Crystal & Symmetry & Case & Functional & Remark & Result & measured \\
\hline
TaW2Al6 & C222 & - & LDA & - & mean atomic volume 15.2 Å3/atom & - \\
Na2LiScCl6 & R3 & - & r²SCAN & - & energy separation ΔE to the next valence band 0.01 eV & - \\
orthorhombic MgZnS2 & Pna2_1 & neutral zinc on the magnesium site, 32-atom cell & HSE & - & theoretical largest energy gap near the Fermi level 3.833 eV; theoretical E_LUMO − E_HOMO 3.833 eV & - \\
tetragonal Ca2GeB2O7 & P-42_1m & - & r²SCAN & signs depend on the cell's orientation & electro-optical coefficient r63 -0.11 pm/V; electro-optical coefficient r41 -0.08 pm/V & - \\
cubic V3W & Fm-3m & - & PET-OMat-S (machine-learned potential) & - & minimum optical phonon frequency ω_min at the Γ point (imaginary modes negative) 181.6 cm⁻¹ & - \\
monoclinic LaY3Pd4O10 & Pm & - & GGA-PBEsol & - & minimum optical phonon frequency ω_min at the Γ point (imaginary modes negative) 106.1 cm⁻¹; ⟨ε_∞⟩ 7.475; n_avg (long-wavelength limit, mean over directions) 2.734 & - \\
tetragonal NbPt & P4/mmm & - & GGA-PBEsol & - & minimum optical phonon frequency ω_min at the Γ point (imaginary modes negative) 144.4 cm⁻¹ & - \\
monoclinic Cs2Tl2PtO6 & C2/m & - & HSE & - & theoretical band gap E_g 2.41 eV & - \\
1T-VTe2 & P-3m1 & - & TM & - & mean density of states in a window of roughly ±0.2 eV centred on E_F 0.790 states/eV per atom; average Fermi velocity 2.038 10⁵ m/s; spin polarization near the Fermi level 74.92 %; maximum site-projected spin moment 1.342 μ_B & - \\
Ca3Pd8Sb & R3m & - & r²SCAN & - & average partial charge on calcium by Bader partitioning 1.39 e; average partial charge on palladium by Bader partitioning -0.52 e; average partial charge on antimony by Bader partitioning 0.01 e & - \\
Hf4Ir3Cu & I4/mmm & - & r²SCAN & - & unsigned quadrupole coupling constant (QCC) of Cu 10.3 MHz; highest NQR transition frequency for Cu 5.17 MHz & - \\
triclinic CrV(PO4)2F2 & P-1 & at 600 K & r2SCAN+U & - & Λ_median of heat-carrying phonons 12 nm; median group speed of heat-conducting phonon modes 3.7 km/s; median phonon lifetime (heat-carrying modes) 3.2 ps & - \\
Rh5Be6Zn & Immm & - & r²SCAN & - & average Bader volume of Rh 20.3 Å^3; average Bader volume of Be 2.2 Å^3; average Bader volume of Zn 12.2 Å^3 & - \\
Na2SeO4 & Fddd & - & r²SCAN & - & one-dimensional r.m.s. amplitude of vibration of sodium atoms at 0 K 0.069 Å; one-dimensional r.m.s. amplitude of vibration of selenium atoms at 0 K 0.040 Å; one-dimensional r.m.s. amplitude of vibration of oxygen atoms at 0 K 0.068 Å & - \\
tetragonal Ba11(CN2)2N6 & P4_2/mnm & - & HSE & - & theoretical smallest valence-to-conduction band separation at the same k-point 1.59 eV; theoretical electronic band gap E_g with SOC included 1.18 eV & - \\
tetragonal Co2MnSn & P4/mmm & - & r²SCAN & - & C11 280 GPa; C12 65.0 GPa; C13 116 GPa; C33 211 GPa; C44 126 GPa; C66 67.1 GPa & - \\
trigonal Cs2CeNdS4 & P-3m1 & - & r2SCAN+rVV10 & 4f levels left out & energy above the convex hull 1 meV atom⁻¹; crystal density 4.53 g/cm^3; total magnetization excluding the 4f moments of neodymium 1 μB per formula unit & - \\
cubic ZrCu4Ag & F-43m & - & r²SCAN & - & Cu–Cu nearest-neighbor distance 2.44 Å; shortest Cu–Ag distance 2.87 Å; shortest Zr–Cu distance 2.88 Å & - \\
Ga4As2PSb & I-4 & - & AM05 & - & E_f -0.29 eV per atom & - \\
orthorhombic Pm(SeO3)Cl & Pnma & - & r2SCAN shifted to the HSE06 gap & 4f levels left out & absorption threshold for vertical transitions at α = 1 μm⁻¹ 6.10 eV; theoretical absorption onset relative to the band gap 0.08 eV; absorption threshold for vertical transitions at α = 10 μm⁻¹ 6.10 eV; direct-transition absorption coefficient α(589 nm) 0.00 per μm; ideal solar conversion efficiency of a 0.5 micron thick PV cell without phonon-assisted absorption 0.0 % & - \\
HoMn2Si2 & I4/mmm & - & r²SCAN & - & mean atomic volume 15.6 Å3/atom & volume = 15.93 Å³/atom (diffraction) \\
CaP & P-62m & - & r²SCAN & - & shear elastic modulus 36.5 GPa; E-modulus 90.0 GPa; negative ratio of transverse to axial strain 0.23; crystal density 2.45 g/cm^3; modulus of hydrostatic compression 56.5 GPa; elastic anisotropy index Aᵁ 0.04 & - \\
tetragonal Mg2Rh5GeP2 & P4/mbm & - & r²SCAN & - & plasma energy 4.34 eV; √⟨v_F²⟩ 5.64 ×10⁵ m/s; ρλ 16.8 ×10⁻¹⁶ Ω m²; smallest principal plasma frequency 2.81 eV; maximum Drude plasma frequency 6.39 eV; ρλ along the most favorable axis 8.06 ×10⁻¹⁶ Ω m² & - \\
Fm-3m ZrO2(111), distorted by relaxation, on Fm-3m TaC(100) & - & - & r2SCAN+rVV10 & this method missed its lab check & total (electronic + ionic) dielectric constant of the film's bulk phase along the interface normal 37.8; bulk-crystal electronic permittivity of the film material in the film's out-of-plane direction 5.33 & - \\